Reported measurements

composition, source, conventional cell volume [Å³]
"TbPdIn (Fe2P type, P-62m, Z = 3)", lab-measured, 195
"CeAsO4F (Pnma, Z = 4, 120 K, diffraction)", lab-measured, 401